First-principles data

Sc2ZrIr9 in P4/mmm, 193Ir Mössbauer spectrum by r2SCAN => ⟨δ⟩ relative to Ir metal 0.65 mm/s
RbTl₂MoBr₆ in #14 by r2SCAN+U+rVV10 => DOS-weighted average of E − E_VBM over occupied Mo 4d states -2.72 eV, occupation n_4p per Br atom 5.4, DOS-weighted average of E − E_VBM over occupied Br 4p states -1.96 eV
Hf₂SnS₅Se in #156, +3% biaxial strain in the (0001) plane, other dimensions held by HSE06+D3 => me* 0.57 m_e
MgAg₆Al₆ in #191 by r2SCAN => ε1 at 633 nm -16, Im(ε) at 633 nm 26
chalcopyrite silver aluminum selenide by HSE06+D3 => calculated Eg (direct) 2.44 eV [lab value: band gap 2.55 eV]
CdSe₁₋ₓTeₓ (x = 0.75)–HgₓMg₁₋ₓTe (x = 0.5625) heterointerface, coherently strained to (001)-oriented CdSe₀.₂₅Te₀.₇₅ by HSE06 + spin-orbit coupling => CBM of Hg₀.₅₆₂₅Mg₀.₄₃₇₅Te relative to CdSe₀.₂₅Te₀.₇₅ -0.045 eV, VBM of CdSe₀.₂₅Te₀.₇₅ relative to Hg₀.₅₆₂₅Mg₀.₄₃₇₅Te -0.119 eV, calculated band gap Eg of CdSe₀.₂₅Te₀.₇₅ 1.148 eV, calculated band gap Eg of Hg₀.₅₆₂₅Mg₀.₄₃₇₅Te 0.983 eV
V₂Br₃Cl₃ in #1 by r2SCAN+U+rVV10 => formation energy relative to the convex hull 37 meV per atom, theoretical density 3.54 g/cm^3
NbAsS in #71, +1.5% uniaxial strain along [001] by SevenNet-0 (machine-learned potential) => total energy per atom referenced to zero strain 1.036 meV per atom, stress along the uniaxial loading direction (positive for tension) 1.245 GPa
NaGaGeTe3 in Cmcm by r2SCAN+rVV10 => reflection dip wavelength λ_dip 480 nm, reflectivity at the dip wavelength 42 %
BeCN₂ in #119 by HSE06+BSE => binding energy of the first direct exciton 1.406 eV, refractive index at λ = 589 nm from the Bethe–Salpeter equation 1.960
ZnAlSbTe in #160 by r2SCAN+rVV10 => root-mean-square displacement of tellurium along the c axis at 298 K 0.099 angstrom, u_rms,⊥c(Te, 298 K) 0.105 angstrom
La4Ti3O12 in P-1 by r2SCAN => NN Ti–O separation 1.78 angstrom, NN La–O separation 2.29 angstrom
Ga3AlAsP3 in Pm by MACE-MPA-0 (machine-learned potential) (remark: without LO-TO splitting) => ω_max(Γ) 407 cm⁻¹
Li₉Co₇O₁₆ in #2 by r2SCAN+U => net spin moment 0.00 μ_B/atom
Cs₂Li₂GeO₄ in #2 by r2SCAN => max. polar LO freq. 775 cm⁻¹
Cu₃Mo₄O₁₂ in #148 by r2SCAN+U shifted to the HSE06 gap => refractive index for 589 nm light polarised normal to the c axis 2.37, refractive index at 589 nm for light polarized along c 2.10
Ti5Ni8Al3 in Pm-3m by r2SCAN => compression modulus 176 GPa
Ta₃Ga₂ in #127 by r2SCAN+rVV10 => elastic shear modulus 124 GPa, modulus of elasticity in tension 310 GPa
SrAg3Ge in I4mm by r2SCAN => ε1 at 633 nm 4.4, Im(ε) at 633 nm 20
Ti₂VGa in #63, double counting: fixed, bands: pbesol, kelvin: 600 by PBEsol+DMFT at 600 K with a fixed double counting, paramagnetic => DMFT gap in the paramagnetic phase 0.0 eV, DMFT mass enhancement 1.52, DMFT Sommerfeld coefficient per mole of formula units 16.7 mJ/(mol K²), maximum persistent local moment μ_loc (one Cartesian component, paramagnetic DMFT) 0.88 μB, largest DMFT instantaneous on-site magnetic moment (z component) 2.07 μB
Ni₂HfGa in #194 by r2SCAN => ε2^inter(3 eV) 14, ε2^inter(5 eV) 10
CeAg₃F₇ in #8 by r2SCAN + spin-orbit coupling => SOC-induced valence-band spin splitting 33 meV, conduction-band spin splitting Δc 4 meV
praseodymium cuprate in #64 by r2SCAN+U (remark: 4f levels left out) => formation energy relative to the convex hull 24 meV per atom, theoretical density 7.27 g/cm^3, μ_net without 4f moments 0.00 μB per formula unit
Ba6PdPt2 in P-31m by r2SCAN+rVV10 => width of the hyperbolic region 0.00 eV, mean imaginary dielectric constant ε₂ due to interband transitions at wavelengths of 800 to 2500 nm 18
(100) AgH₇C₅O₂ surface in #14 by the study of adsorption in HSE06+D4 (starting from r2SCAN+rVV10's structures) => ΔE_ads(CO) at the HSE06-D4 level -0.07 eV
Zr₂Ir₄GaSi₃ in #115 by r2SCAN => density of electronic states at εF 0.50 per eV per atom
bismuth tantalate in #30 by r2SCAN => Raman shift Δν̃ of the most intense peak 276 cm⁻¹, percent area of the most intense Raman band 9, scattering efficiency of the strongest Raman line 180 ×10⁻⁹ per cm per sr, total Raman scattering efficiency 1900 ×10⁻⁹ per cm per sr, mean ε∞ 5.48
Nb₂VPd₉ in #123 by r2SCAN + spin-orbit coupling => m_orb(Nb) for M ∥ c -0.015 μB, orbital contribution to the Nb magnetic moment with spins oriented along the a axis -0.011 μB
Sc₆Ni₂Ru in #71 by r2SCAN => compression modulus 89 GPa
Cs2Rb2CdP2 in R-3m by r2SCAN+rVV10 => elastic shear modulus 6.3 GPa, modulus of elasticity in tension 16.6 GPa, Poisson ratio 0.33, theoretical density 3.45 g/cm^3, B 15.8 GPa, A^U 1.3
ErAuSn (110) on InGaAs₂ (112) [zincblende (110)] by r2SCAN+rVV10 => interface separation energy 1.47 J/m², shortest interfacial contact distance 2.59 angstrom, potential step due to the interface dipole -0.43 eV
Nb5Fe6Al in Immm by r2SCAN => electric field gradient (EFG) Vzz at aluminum nuclei 0.22 ×10²¹ V/m², Al-site field-gradient asymmetry parameter 0.60, magnitude of CQ(Al) 0.770 MHz, highest nuclear quadrupole resonance frequency of aluminum 0.218 MHz